First-principles data

According to SG4, hexagonal GaPtZr (space group #189) has a computed E$_{g}$ of 0.0 eV.

Experiment gives Cs2TcF6 (P-3m1) a volume of 18.66 Å³/atom (200 K, diffraction). According to PBEsol, Cs2TcF6 (space group P-3m1) has a volume of 18 A^3/atom.

At the r²SCAN level, tetragonal Ir$_{5}$RuV$_{4}$ (space group #123) shows a real part of the dielectric function at 633 nm of 0.55 and a dielectric loss factor ε″ at 633 nm wavelength of 33.

According to HSE06, p-type carriers in elpasolite ErNaCs$_{2}$F$_{6}$ (remark: The holes are so heavy that they may hop rather than move in bands, which the calculation assumes) has a maximum PF/τ at 300 K of 21 ×10¹⁰ W/(m K² s), a maximum PF/τ at 600 K of 24 ×10¹⁰ W/(m K² s) and a maximum PF/τ at 900 K of 24 ×10¹⁰ W/(m K² s).

At the r²SCAN+rVV10 shifted to the HSE06 gap level, orthorhombic ScLuS$_{2}$Cl$_{2}$ (space group #25) shows a direct optical absorption onset E$_{onset}$ at 1 μm⁻¹ of 3.66 eV, a computed excess of the optical onset over the energy gap of 0.46 eV, a direct optical absorption onset E$_{onset}$ at 10 μm⁻¹ of 3.99 eV, an α$_{direct}$ at λ = 589 nm of 0.00 per μm and a theoretical maximum power conversion efficiency of a 0.5 μm thick solar cell from direct absorption of 0.9 %.

According to LDA, Ir3RhPt2 (space group P3m1) has a density of states within about 0.2 eV of the Fermi energy of 1.584 states/eV per atom.

At the HSE06+SOC level, electron carriers in monoclinic CdGeAsP (space group #9) shows a Seebeck coefficient α for a doping density of 1e+18/cm³ at 300 K of -175 uV/K and a Seebeck coefficient α for a doping density of 1e+19/cm³ at 300 K of -55 uV/K.

At the WC level, Ta2TiMoP4 (space group Pmm2) (remark: doubtful: it includes the strain energy of another functional's geometry) shows an E$_{f}$ of -1.0 eV/atom.

According to r²SCAN, hexagonal PtLa$_{2}$P$_{2}$ (space group #194) has an E$_{f}$ of -1.7 eV/atom.

According to r²SCAN+U, monoclinic W$_{2}$MgO$_{6}$ (space group #15) has a maximum local magnetic moment of 0.51 μB, a spontaneous magnetization of 0.24 T and a magnetic energy difference ΔE = E$_{other}$ − E$_{FM}$ (lowest-energy other order) of 3 meV per magnetic atom.

According to r²SCAN, orthorhombic PtNiCa (space group #74) has an average Bader volume per Ca atom of 12.5 Å³, an average Bader volume per Ni atom of 15.0 Å³ and an average Bader volume per Pt atom of 22.9 Å³.

According to HSE06, monoclinic AmK$_{4}$O$_{4}$ (space group #12) has a computed E$_{g}$ of 1.5 eV.

According to r²SCAN+rVV10, P-4m2 Ga2AsP(112) [zincblende (110)] on Ia-3 Dy2O3(110) has an interfacial work of separation of 1.46 J/m2, a minimum atom–atom distance between film and substrate of 1.92 Å and an interface dipole (ID) of 2.84 eV.

At the HSE06 level, the (010) surface of Sr2Fe3O3Se2 (space group Pbam) (ending in Se over Sr, from the bulk band edges) shows an E$_{vac}$ − E$_{CBM}$ of 1.2 eV.

According to r²SCAN+rVV10, Ba3Bi5 (space group Fdd2) has a volume of 39 A^3/atom.

According to HSE06, Cl on C's site next to Sc on Si's site in 4H-SiC (space group P63mc) has an E$_{b}$ (> 0 is attractive) for Fermi level at the valence band maximum of 1.78 eV, an E$_{b}$ (> 0 is attractive) for Fermi level in the middle of the gap of 2.25 eV, an E$_{b}$ (> 0 is attractive) for Fermi level at the conduction band minimum of 0.74 eV and an E$_{b}$ (> 0 is attractive) for neutral defects of 3.44 eV.